We ran hybrid DFT (HSE06) on Fe replacing Zr (Fe<sub>Zr</sub>) in tetragonal perovskite strontium zirconium oxide (remark: The perfect crystal gains by a distortion that a defect or a carrier set off in another calculation, so it is probably unstable at 0 K, and these numbers are for the undistorted form) and found that its transition level above valence band (+3/+2) is 0.18 eV, its transition level below conduction band (+3/+2) is 5.05 eV, its transition level above valence band (+2/+1) is 0.49 eV, its transition level below conduction band (+2/+1) is 4.73 eV, its transition level above valence band (+1/0) is 1.05 eV and its transition level below conduction band (+1/0) is 4.17 eV. We ran DFT (r2SCAN) on Zn<sub>2</sub>GaAl (space group No. 12) and found that its shear modulus is 20.2 GPa, its Young's modulus is 56.1 GPa, its Poisson ratio is 0.39, its density is 6.10 g/cm³, its hydrostatic bulk modulus is 81.6 GPa and its universal anisotropy index is 6.8. We ran B3LYP on stannite Cu2ZnSiTe4 (space group I-42m) (+3% biaxial strain in the (110) plane, other dimensions held) (remark: doubtful: the k-points may have missed a band edge, or a crossing of bands) and found that its calculated band gap is 1.18 eV. Experiment gives unstrained Cu2ZnSiTe4 (stannite, I-42m) a band gap of 1.47 eV (300 K, direct). We ran DFT (r2SCAN) on La<sub>3</sub>RhIn<sub>3</sub>Sn<sub>2</sub> (space group No. 189) and found that its elastic constant (C11) is 105 GPa, its elastic constant (C12) is 38.5 GPa, its elastic constant (C13) is 42.2 GPa, its elastic constant (C33) is 117 GPa and its elastic constant (C44) is 55.1 GPa. We ran DFT (r2SCAN) on the (10-14) face of CaIn<sub>10</sub>O<sub>16</sub> (space group No. 160) and found that its surface energy is 1.23 J/m². We ran r²SCAN+SOC on Ag<sub>4</sub>RhF<sub>7</sub> (space group No. 12) and found that its valence spin splitting is 0.00 meV, its valence spin splitting coefficient α is 0.00 eV Å, its conduction spin splitting is 0.00 meV and its conduction spin splitting coefficient α is 0.00 eV Å. When Ti<sub>3</sub>V<sub>2</sub>Fe<sub>10</sub>Sn<sub>2</sub>Ge<sub>2</sub>Sb (space group No. 139) is calculated with DFT (r2SCAN) (remark: the magnetic order is undecided), the largest atomic moment is 2.01 μB, the magnetisation is 0.00 T and the size of the spin polarisation at Fermi level is 0.00 %. We ran r²SCAN+U on K<sub>4</sub>Cu<sub>3</sub>MgF<sub>12</sub> (space group No. 65) and found that its mean Bader basin volume (K) is 17.3 Å³, its mean Bader basin volume (Cu) is 8.5 Å³, its mean Bader basin volume (Mg) is 4.3 Å³ and its mean Bader basin volume (F) is 13.3 Å³. We ran r²SCAN+rVV10 on NaEu(C<sub>2</sub>O<sub>4</sub>)(SO<sub>3</sub>)·3H<sub>2</sub>O (space group No. 2) and found that its electrons per atom (filled shells, C 2p) is 1.9, its band centre from the valence band top (filled shells, C 2p) is -6.90 eV, its electrons per atom (filled shells, S 3p) is 2.1, its band centre from the valence band top (filled shells, S 3p) is -5.01 eV, its electrons per atom (filled shells, O 2p) is 4.8 and its band centre from the valence band top (filled shells, O 2p) is -3.76 eV. When the (100) face of Al<sub>3</sub>B<sub>2</sub>As<sub>5</sub> (space group No. 119) (3.7 Å thick layer) is calculated with DFT-LDA, the surface ionization energy is 5.24 eV. When BeZnGa4SnGeP8 (space group P-421m) is calculated with DFT (r2SCAN), the formation energy is -0.41 eV per atom. We ran DFT (r2SCAN) on Cs<sub>2</sub>S<sub>2</sub>O<sub>8</sub> (cesium peroxodisulfate) (space group No. 14) and found that its field gradient Vzz (Cs) is -2.34 ×10²¹ V/m², its field gradient's asymmetry (Cs) is 0.90, its quadrupole coupling size (Cs) is 0.194 MHz, its highest NQR line (Cs) is 0.038 MHz, its field gradient Vzz (S) is 7.72 ×10²¹ V/m² and its field gradient's asymmetry (S) is 0.09. We ran hybrid DFT (HSE06) on L21 FeCo<sub>2</sub>Ge and found that its calculated band gap is 0.00 eV. When CoNi2Rh (space group I4/mmm) is calculated with DFT (r2SCAN), the permittivity at 633 nm (ε1) is -11 and the permittivity at 633 nm (ε2) is 31. We ran HSEsol on Fe<sub>3</sub>Al<sub>2</sub>Si<sub>3</sub>O<sub>12</sub> (space group No. 230) and found that its isotropic shear modulus is 90.0 GPa, its isotropic Young's modulus is 233 GPa, its isotropic Poisson's ratio is 0.292, its elastic constant C11 is 320 GPa, its elastic constant C12 is 120 GPa and its elastic constant C13 is 120 GPa. When it is measured, the shear modulus is 92.1 GPa (polycrystal, ultrasonic), the Young's modulus is 241.8 GPa (almandine), the Poisson's ratio is 0.27 (almandine, 298 K, average over crystal directions), the C11 is 304.8 GPa (almandine garnet, single crystal, 293 K, natural garnet) and the C12 is 112.3 GPa (almandine garnet, single crystal, 293 K, natural garnet). When Sc<sub>2</sub>NiPt (space group No. 38) is calculated with DFT (r2SCAN), the permittivity at 633 nm (ε1) is -1.9 and the permittivity at 633 nm (ε2) is 19. When HfZr<sub>2</sub>VN<sub>4</sub> (space group No. 5) (NM calculation) is calculated with HISS, the density of states within about 0.4 eV of the Fermi level is 0.221 states/eV per atom and the energy relative to the ferromagnetic start is 1704 meV per V atom. We ran r²SCAN+rVV10 on Y<sub>7</sub>FeI<sub>12</sub> (space group No. 148) and found that its field gradient Vzz (Fe) is 9.42 ×10²¹ V/m² and its field gradient's asymmetry (Fe) is 0.06. We ran r²SCAN+rVV10 on BaGeS<sub>3</sub> (space group No. 14) and found that its energy above hull is 37 meV/atom, its cohesive energy is 4.42 eV/atom and its density is 4.09 g/cm³. In experiments on BaGeS3 (orthorhombic), the density is 3.83 g/cm³ (calculated from X-ray cell). When P replacing S (P<sub>S</sub>) in 4H-zinc(II) sulfide (space group No. 186) (under growth conditions most conducive to the defect, on the 2a site at (0, 0, 0.19)) is calculated with r²SCAN with HSE06 band edges, the formation energy with Fermi level in mid gap is 0.61 eV. When LiNbPtZn (space group F-43m) is calculated with DFT-LDA, the hole mass (harmonic mean over directions) is 0.210 m_e. We ran r²SCAN+SOC on electrons in ZnSeO4 (space group Cmcm) and found that its highest power factor over relaxation time (300 K) is 2.6 ×10¹⁰ W/(m K² s), its highest power factor over relaxation time (600 K) is 7.3 ×10¹⁰ W/(m K² s) and its highest power factor over relaxation time (900 K) is 13 ×10¹⁰ W/(m K² s). When Cu<sub>3</sub>Sc<sub>2</sub>AlSiSe<sub>8</sub> (space group No. 81) is calculated with PET-OMat-S (machine-learned potential), the formation energy is -0.76 eV per atom. We ran DFT (PBEsol) on Cr<sub>3</sub>C<sub>2</sub> (trichromium dicarbide) (space group No. 127) (keeping the Cr<sub>3</sub>B<sub>2</sub> lattice) and found that its mean distance to the nearest neighbour is 2.091 Å and its mean distance from the C site to its first shell of neighbours is 2.088 Å.